DFT results

Compound; Symmetry; Case; Functional; Remark; Result; observed
Ta6PdPt; Pm-3; -1.6% axial strain in the [111] direction; PBEsol+DMFT; -; Sommerfeld coefficient γ 16.544 mJ/(mol K²); -
TiIrCuZn; I-4m2; -; r2SCAN; -; "energy above the convex hull 71 meV per atom; cohesive energy Ec 4.76 eV per atom; total density of states (TDOS) at EF 0.43 per eV per atom; unrenormalized Sommerfeld coefficient γ0 4.04 mJ/(mol K²); ρ_calc 11.21 g/cm3; E_form (SOC) -0.457 eV per atom"; -
CsRb11(OCN)12; C2; -; r2SCAN, harmonic, at constant volume; -; harmonic heat capacity CV at 298 K (r2SCAN) 883 J/(mol K); -
Ta3Mo; P21/m; -; PBEsol+DMFT; -; Sommerfeld coefficient γ 8.936 mJ/(mol K²); -
Ru3IrO8; Immm; -; r2SCAN; -; "phonon entropy at 50 K 6 J/(mol K); phonon entropy at 100 K 31 J/(mol K); phonon entropy at 200 K 103 J/(mol K); phonon entropy at 298 K 176 J/(mol K); phonon entropy at 600 K 348 J/(mol K); phonon entropy at 1000 K 491 J/(mol K)"; -
Ba3Au2Zn; P4/mmm; -; r2SCAN; -; "energy above the convex hull 42 meV per atom; cohesive energy Ec 2.96 eV per atom; total density of states (TDOS) at EF 0.87 per eV per atom; unrenormalized Sommerfeld coefficient γ0 12.30 mJ/(mol K²); ρ_calc 7.42 g/cm3; E_form (SOC) -0.545 eV per atom"; -
Zr3AsTe3; P2_1/m; -; r2SCAN+rVV10; -; "energy above the convex hull 16 meV per atom; cohesive energy Ec 5.22 eV per atom; total density of states (TDOS) at EF 0.46 per eV per atom; unrenormalized Sommerfeld coefficient γ0 7.56 mJ/(mol K²); ρ_calc 6.69 g/cm3; E_form (SOC) -1.138 eV per atom"; -
Ru2I3Br3; Pm; -; r2SCAN+rVV10; -; "energy above the convex hull 6 meV per atom; cohesive energy Ec 3.04 eV per atom; total density of states (TDOS) at EF 0.18 per eV per atom; unrenormalized Sommerfeld coefficient γ0 3.36 mJ/(mol K²); ρ_calc 5.73 g/cm3; E_form (SOC) -0.265 eV per atom"; -
glassy Si0.95B0.05O1.98; -; -; r2SCAN+rVV10; a learned potential made the glass; "vibrational entropy (300 K) 1.66 k_B per atom; energy of zero-point motion 106 meV per atom"; -
GaAlN2; Pmc2_1; -; r2SCAN; -; "constant-volume heat capacity at 50 K 4.4 J/(mol K); constant-volume heat capacity at 100 K 18.4 J/(mol K); constant-volume heat capacity at 200 K 45.2 J/(mol K); constant-volume heat capacity at 298 K 64.8 J/(mol K); constant-volume heat capacity at 600 K 88.0 J/(mol K); constant-volume heat capacity at 1000 K 95.2 J/(mol K)"; -
SrCuSb; P6_3/mmc; -; r2SCAN+rVV10; -; "constant-volume heat capacity at 50 K 33.3 J/(mol K); constant-volume heat capacity at 100 K 58.5 J/(mol K); constant-volume heat capacity at 200 K 69.9 J/(mol K); constant-volume heat capacity at 298 K 72.6 J/(mol K); constant-volume heat capacity at 600 K 74.4 J/(mol K); constant-volume heat capacity at 1000 K 74.7 J/(mol K)"; -
Ta5WRu4; P4/mmm; -; PBEsol+DMFT; -; Sommerfeld coefficient γ 28.13 mJ/(mol K²); -
SrCa4Zn2; P2_1/m; -; r2SCAN; -; "energy above the convex hull 50 meV per atom; cohesive energy Ec 1.97 eV per atom; total density of states (TDOS) at EF 0.76 per eV per atom; unrenormalized Sommerfeld coefficient γ0 12.53 mJ/(mol K²); ρ_calc 2.59 g/cm3"; -
cadmium diphosphide (CdP2); I4_122; -; r2SCAN; -; "lowest zone-centre optic mode frequency (negative when imaginary) 65.79 1/cm; mean linear thermal expansivity at 300 K 7.927 ppm/K; Grüneisen parameter at 300 K 0.765; Cp (300 K) 66.27 J/(mol K); entropy S at T = 298.15 K 90.12 J/(mol K)"; CdP2 (P43212): heat capacity 68.19 J/(mol K) (300 K)
K2MnSe2; Ibam; -; r2SCAN+rVV10; -; "phonon entropy at 50 K 31.0 J/(mol K); phonon entropy at 100 K 82.5 J/(mol K); phonon entropy at 200 K 156.5 J/(mol K); phonon entropy at 298 K 203.5 J/(mol K); phonon entropy at 600 K 289.0 J/(mol K); phonon entropy at 1000 K 352.5 J/(mol K)"; -
HfZrGa; Fmmm; -; r2SCAN; -; "phonon entropy at 50 K 11.4 J/(mol K); phonon entropy at 100 K 39.3 J/(mol K); phonon entropy at 200 K 81.9 J/(mol K); phonon entropy at 298 K 110.1 J/(mol K); phonon entropy at 600 K 161.1 J/(mol K); phonon entropy at 1000 K 199.2 J/(mol K)"; -
Ta3SiC; Cmcm; -; r2SCAN; -; "heat capacity at constant pressure (T = 300 K) 106.0 J/(mol K); specific heat capacity at 300 K 0.182 kJ/(kg K); electronic contribution to the heat capacity 1.5 J/(mol K)"; -
Rb2LiCoH6; P-3m1; -; r2SCAN; -; "constant-volume heat capacity at 50 K 44 J/(mol K); constant-volume heat capacity at 100 K 69 J/(mol K); constant-volume heat capacity at 200 K 99 J/(mol K); constant-volume heat capacity at 298 K 127 J/(mol K); constant-volume heat capacity at 600 K 187 J/(mol K); constant-volume heat capacity at 1000 K 220 J/(mol K)"; -
Cs2Mo4O13; P63; -; r2SCAN+U, harmonic; -; "upper limit over lower limit of the lowest-frequency gap in the r2SCAN+U phonon spectrum (set to 1 without a gap) 1.09; E_ZPE (r²SCAN+U) 67.9 meV per atom; r2SCAN+U vibrational entropy S_vib at 298 K 464 J/(mol K); harmonic volumetric heat capacity at 298 K (r2SCAN+U) 1.59 MJ/(m³·K)"; -
Ba3EuTa2O9; P-3m1; -; r2SCAN; -; "energy above the convex hull 0.0 meV per atom; cohesive energy Ec 6.60 eV per atom; total density of states (TDOS) at EF 0.22 per eV per atom; unrenormalized Sommerfeld coefficient γ0 7.7 mJ/(mol K²); ρ_calc 7.75 g/cm3; E_form (SOC) -3.280 eV per atom"; -
In3BP4; P-4m2; -; PBEsol; -; "lowest zone-centre optic mode frequency (negative when imaginary) 49.63 1/cm; mean linear thermal expansivity at 300 K 5.419 ppm/K; Grüneisen parameter at 300 K 0.754; Cp (300 K) 175.44 J/(mol K); entropy S at T = 298.15 K 226.88 J/(mol K)"; -
Mg5PtZn4; P4/mmm; -; r2SCAN; -; "energy above the convex hull 97 meV per atom; cohesive energy Ec 2.26 eV per atom; total density of states (TDOS) at EF 0.27 per eV per atom; unrenormalized Sommerfeld coefficient γ0 6.5 mJ/(mol K²); ρ_calc 5.67 g/cm3; E_form (SOC) -0.241 eV per atom"; -
LaCr2Si2C; P4/mmm; +0.5% axial strain in the [001] direction; PBEsol+DMFT; -; Sommerfeld coefficient γ 19.968 mJ/(mol K²); -
Y2RhGeSi; C2/m; -; r2SCAN; -; "energy above the convex hull 24 meV per atom; cohesive energy Ec 5.51 eV per atom; total density of states (TDOS) at EF 0.43 per eV per atom; unrenormalized Sommerfeld coefficient γ0 5.05 mJ/(mol K²); ρ_calc 6.33 g/cm3"; -
Gd3Mg3CuIn2; P-62m; -; r2SCAN; -; "energy above the convex hull 4 meV per atom; cohesive energy Ec 3.25 eV per atom; total density of states (TDOS) at EF 0.47 per eV per atom; unrenormalized Sommerfeld coefficient γ0 9.90 mJ/(mol K²); ρ_calc 6.29 g/cm3"; -
RuIrCo; Pmm2; -; PBEsol+DMFT; -; Sommerfeld coefficient γ 14.793 mJ/(mol K²); -
Ca2SiB2O7; P-421m; -; r2SCAN; -; "phonon entropy at 50 K 4 J/(mol K); phonon entropy at 100 K 24 J/(mol K); phonon entropy at 200 K 86 J/(mol K); phonon entropy at 298 K 150 J/(mol K); phonon entropy at 600 K 306 J/(mol K); phonon entropy at 1000 K 444 J/(mol K)"; -
La3Mg2Au3Sn; Amm2; -; r2SCAN; -; "energy above the convex hull 0.0 meV per atom; cohesive energy Ec 4.00 eV per atom; total density of states (TDOS) at EF 0.54 per eV per atom; unrenormalized Sommerfeld coefficient γ0 11.52 mJ/(mol K²); ρ_calc 8.56 g/cm3; E_form (SOC) -0.832 eV per atom"; -
ZrSnF6; P2/c; element: Sn; r2SCAN+rVV10, harmonic; -; "upper edge divided by lower edge of the lowest-frequency gap in the r2SCAN phonon spectrum (set to 1 without a gap) 1; zero-point vibrational energy (ZPVE) from the r2SCAN meta-GGA 48.2 meV per atom; S_vib(298 K, r2SCAN) 204.8 J/(mol K); r2SCAN Sn-projected mean phonon frequency ⟨ω⟩ 113 1/cm; average force constant of the Sn atoms from the r2SCAN meta-GGA 124 N/m; 1D u_rms(Sn) at 0 K (r2SCAN) 0.0405 Å"; -
AlMoSiN; P6_3mc; -; PBEsol+DMFT; -; Sommerfeld coefficient γ 5.568 mJ/(mol K²); -
Co6BSn2; Fm-3m; -; PBEsol+DMFT; -; Sommerfeld coefficient γ 36.558 mJ/(mol K²); -
ScAlSi; Cmcm; -; r2SCAN; -; "energy above the convex hull 11 meV per atom; cohesive energy Ec 4.71 eV per atom; total density of states (TDOS) at EF 0.30 per eV per atom; unrenormalized Sommerfeld coefficient γ0 2.16 mJ/(mol K²); ρ_calc 3.22 g/cm3"; -